ZnGaAlO4 [Imma, orthorhombic], pH: 7 by a Pourbaix diagram (r2SCAN, with tabulated energies of ions and oxides) -> aqueous decomposition free energy ΔG_pbx at 1.23 V and pH 7 0.01 eV per atom, proportion of atoms other than O and H forming aqueous or gaseous species at 1.23 V and pH 7 0.00 %, V(O-containing solid products)/V(parent) at pH 7, E = 1.23 V 1.0
Ca3SnV4(PO4)8 [Cm, monoclinic], pH: 7 by a Pourbaix diagram (r2SCAN+U, with tabulated energies of ions and oxides) -> aqueous decomposition free energy ΔG_pbx at 1.23 V and pH 7 0.23 eV per atom, proportion of atoms other than O and H forming aqueous or gaseous species at 1.23 V and pH 7 94 %, V(O-containing solid products)/V(parent) at pH 7, E = 1.23 V 0.1